Simulation summary

| Formula | Space group | System | experiment | Method | Result |
|---|---|---|---|---|---|
| calcite calcium carbonate | - | - | volume = 12.29 Å³/atom (298 K, diffraction) | revPBE | volume 13.1 Å³ per atom |
| Ca3AsN | Pnma, no. 62 | O_As center | - | HSE06 | trap level Et − Ev (+/0) 1.12 eV; trap depth Ec − Et (+/0) 0.58 eV; trap level Et − Ev (0/-) 1.51 eV; trap depth Ec − Et (0/-) 0.19 eV |
| HgPu(PO4)2 | C2/m, no. 12 | - | - | r2SCAN shifted to the HSE06 gap | n(589 nm, E ⊥ ab) 1.73; refractive index along the b axis at 589 nm 1.74; RI at 589 nm (along a) 1.82 |
| BaCaV2O7 | Pnma, no. 62 | - | - | r2SCAN+U | compression modulus 55 GPa |
| ZrPd8Cu2 | C2/m | - | - | r²SCAN | Vzz at the Zr nucleus -0.77 ×10²¹ V/m²; electric field gradient asymmetry η at the zirconium nucleus 0.27; magnitude of CQ(Zr) 3.28 MHz; highest nuclear quadrupole resonance frequency of zirconium 0.971 MHz; Vzz at the Cu nucleus 0.70 ×10²¹ V/m²; electric field gradient asymmetry η at the copper nucleus 0.54 |
| ZrSb3 | Pmc21, no. 26 | - | - | r2SCAN+D4 | compression modulus 60 GPa |
| Fdd2 PdF4(100) on Pnna SnWO4(010) | - | - | - | r2SCAN+rVV10 with HSE06 band edges | valence-band edge of PdF4 above that of SnWO4 -1.17 eV; conduction-band edge of PdF4 above that of SnWO4 0.01 eV |
| SrPb2As2 | P-3m1, no. 164 | lattice fixed to that of SrCa2As2 | - | r²SCAN | density of states within about 0.2 eV of the Fermi energy 0.221 states/eV per atom; stiffness matrix element C11 36.36 GPa; stiffness matrix element C12 27.41 GPa; stiffness matrix element C13 59.53 GPa; stiffness matrix element C33 24.55 GPa; stiffness matrix element C44 4.71 GPa |